Task: estimate the r²SCAN result for monoclinic CuMgV2O7 (P2/c).
Answer: average electron effective mass 12.00 m0

Task: estimate the r²SCAN result for tetragonal YNbSi (P4/nmm).
Answer: bare intraband plasma frequency ħω_p 3.62 eV, lowest principal unscreened plasma frequency 2.34 eV, lowest volume plasmon energy E_p 16.18 eV, solar absorptance α_s (opaque) 49 %, visible transmittance T_vis at a film thickness of 10 nm 22 % and hyperbolic spectral bandwidth Δ(ħω) 0.00 eV

Task: estimate the r2SCAN+rVV10 shifted to the HSE06 gap result for monoclinic CaSn3S4 (Pm).
Answer: computed energy difference ΔE (absorption onset minus band gap) 0.18 eV, optical absorption edge at 10 μm⁻¹ (direct transitions only) 1.64 eV, optical absorption coefficient for vertical transitions at a wavelength of 589 nm 27 per μm and ideal solar cell efficiency for a 0.5 μm thick absorber with direct absorption only 21.7 %

Task: estimate the r2SCAN+U result for tetragonal Sr10FeRu4O20 (I4/m).
Answer: g(E_F) 0.097 per eV per atom

Task: estimate the GGA-PBEsol result for orthorhombic VW3NiSi7 (Pmm2).
Answer: mass per unit volume 7.879 g/cm3, average distance from each atom to its closest neighbor 2.436 Å, length of lattice vector a 3.491 Å, length of lattice vector b 7.369 Å, cell length c 7.027 Å and average of the 8 shortest interatomic distances from the V site 2.466 Å

Task: estimate the r²SCAN result for monoclinic Ca8Ag2Ga (Cm).
Answer: g(E_F) 0.59 per eV per atom

Q: What does r²SCAN give for TiV4W2 (P1)?
A: The cell volume per atom is 14.5 Å³ per atom.

Q: What does r²SCAN give for monoclinic Ca2VO3(AsO4) (Cm)?
A: The largest squared electromechanical coupling factor for thickness-shear vibration is 0.4 %, the maximum clamped-film piezoelectric constant e_31,f is 0.15 C m⁻² and the maximum energy harvesting figure of merit is 0.32 GPa.

Task: estimate the r²SCAN result for MgZn3 (P63/mmc).
Answer: hyperbolic spectral bandwidth Δ(ħω) 0.00 eV and mean ε2 over 800–2500 nm (interband only, no Drude term) 26

Q: What does r²SCAN give for tetragonal CaZnGa2Al (I-4m2)?
A: The real part of the dielectric function at 633 nm is 11 and the dielectric loss factor ε″ at 633 nm wavelength is 22.

Task: estimate the r²SCAN result for tetragonal SrPt3As (I4mm).
Answer: ΔH_f -0.76 eV atom⁻¹

Task: estimate the r²SCAN result for tetragonal Al2CrS4 (I-4).
Answer: phonon free energy at 50 K 48 meV atom⁻¹, phonon free energy at 100 K 46 meV atom⁻¹, phonon free energy at 200 K 33 meV atom⁻¹, phonon free energy at 298 K 10 meV atom⁻¹, phonon free energy at 600 K -97 meV atom⁻¹ and phonon free energy at 1000 K -298 meV atom⁻¹

Task: estimate the GGA-PBEsol result for tetragonal Ag2ScBO4 (I-4).
Answer: ΔH_f -1.82 eV atom⁻¹

Q: What does r2SCAN+U give for Mn2In2O7 (Fd-3m)?
A: The computed bandgap energy is 1.78 eV.

Task: estimate the r2SCAN+rVV10 result for Na2Te (Fm-3m) (at 300 K).
Answer: third- to second-order force ratio F_3/F_2 in percent at classical thermal displacements 29, four-phonon percentage of the total scattering rate of heat-carrying phonons 12 and coherence contribution to lattice thermal conductivity in percent 2

Q: What does r²SCAN give for Mg5PdAg4 (P4/mmm)?
A: The average Bader volume of Mg is 6.1 Å3, the average Bader volume of Pd is 28.2 Å3 and the average Bader volume of Ag is 29.2 Å3.

Q: What does r²SCAN give for monoclinic CuAlTeSe (Cc) (remark: signs depend on the cell's orientation)?
A: The ionic contribution to the electro-optic coefficient r42 is -0.47 pm/V, the ionic contribution to the electro-optic coefficient r51 is 0.47 pm/V, the ionic contribution to the electro-optic coefficient r23 is -0.30 pm/V, the ionic contribution to the electro-optic coefficient r13 is 0.32 pm/V, the ionic contribution to the electro-optic coefficient r53 is 0.31 pm/V and the ionic contribution to the electro-optic coefficient r31 is -0.07 pm/V.

Task: estimate the HSE06+D3 result for rhombohedral LaZnGeI (R-3m) (+1.2% (0001) biaxial strain).
Answer: cell volume per atom 30.0 Å³ per atom

Task: estimate the EAM (force field) result for rhombohedral TiAg (R-3m).
Answer: cell volume per atom 17.7 Å³ per atom
When TiAg (P4/mmm) is measured, the volume is 17.17 Å³/atom (diffraction).

Q: What does r²SCAN give for cubic SrSi23 (Pm-3n)?
A: The strontium electric field gradient (V_zz) is 0.00 ×10²¹ V/m².

Task: estimate the HSE06 with spin–orbit coupling result for electron carriers in alpha-hafnium nitride bromide.
Answer: peak thermoelectric power factor per relaxation time at 300 K 6.8 ×10¹⁰ W/(m K² s), peak thermoelectric power factor per relaxation time at 600 K 13 ×10¹⁰ W/(m K² s) and peak thermoelectric power factor per relaxation time at 900 K 18 ×10¹⁰ W/(m K² s)

Task: estimate the r2SCAN+SOC result for orthorhombic Ni3Sb2 (Ibam).
Answer: mean density of states in a window of roughly ±0.2 eV centred on E_F 0.453 states/eV per atom

Task: estimate the r²SCAN result for NbO2 (I41/a) (at 300 K).
Answer: third- to second-order force ratio F_3/F_2 in percent at classical thermal displacements 15, four-phonon percentage of the total scattering rate of heat-carrying phonons 3 and coherence contribution to lattice thermal conductivity in percent 8

Task: estimate the HSE06 result for monoclinic KLiP2O6 (C2/c).
Answer: computed bandgap energy 7.31 eV

Q: What does r²SCAN give for tetragonal NiRhCu4 (P4/mmm)?
A: The product of resistivity and electron mean free path along the least favourable axis is 11.5 ×10⁻¹⁶ Ω m² and the spin polarization of the current is 22 %.

Task: estimate the r2SCAN+rVV10 result for TiO2(112) (I41/amd) covered by ZrSiS(001).
Answer: shortest nearest-neighbor distance across the interface 3.02 Å and interface dipole potential -0.68 eV

Task: estimate the r²SCAN result for tetragonal Ga3Bi (P4mm).
Answer: hyperbolic spectral bandwidth Δ(ħω) 0.00 eV and mean ε2 over 800–2500 nm (interband only, no Drude term) 57

Task: estimate the r²SCAN result for the (110) surface of Fe2MnGe (Fm-3m).
Answer: electron work function 4.58 eV

Q: What does r2SCAN+rVV10 give for monoclinic PtSnSe4 (P2/m)?
A: The Pugh ratio (K/G) is 1.66, the longitudinal sound velocity v_L is 3.11 km/s, the S-wave velocity V_S is 1.80 km/s, the average sound velocity is 2.00 km/s, the Debye temperature θ_D is 207 K and the minimum phonon thermal conductivity is 0.45 W/(m K).

Q: What does r2SCAN+U shifted to the HSE06 gap give for monoclinic Sr2YbMoO6 (P21/c)?
A: The computed energy difference ΔE (absorption onset minus band gap) is 0.12 eV, the optical absorption edge at 10 μm⁻¹ (direct transitions only) is 1.45 eV, the optical absorption coefficient for vertical transitions at a wavelength of 589 nm is 1.8 per μm and the ideal solar cell efficiency for a 0.5 μm thick absorber with direct absorption only is 25.6 %.

Task: estimate the r²SCAN result for tetragonal MgPt (P4/mmm).
Answer: g(E_F) 0.28 per eV per atom

Q: What does r²SCAN give for AgScSnS4 (Imma)?
A: The hydrostatic pressure coefficient of the energy gap is 17.0 meV/GPa, the computed band gap volume deformation potential is -1.21 eV, the computed change in the smallest direct energy gap per unit volumetric strain is -1.35 eV and the bulk modulus (K) is 71.3 GPa.